First-principles data

[DFT (r2SCAN)] ZrAu2In [No. 47]: mean atomic volume = 20 Å³/atom [measured: ZrAu2In (Fm-3m): volume 19.05 Å³/atom (diffraction)]